Laboratory data

| formula | unit-cell volume, experimental |
|---|---|
| TaS2 (1T, P-3m1, 3 atoms per cell) | 56.81 Å³, or 18.94 Å³ per atom |
| ErCrO4 (I41/amd, 24 atoms per cell, diffraction) | 308.2 Å³, or 12.84 Å³ per atom |
| Ti3Ir (A15, Pm-3n, 8 atoms per cell) | 125 Å³, or 15.62 Å³ per atom |
| NaHSeO4 (P21/c, Z = 4, diffraction) | 364.2 Å³, or 13.01 Å³ per atom |